Laboratory data

[experimental] PrAl1.19Si0.81 (I41/amd, 298 K): resistivity = 60 μΩ cm
[experimental] CuPd (Pm-3m, polycrystal, 295 K): resistivity = 5.48 μΩ cm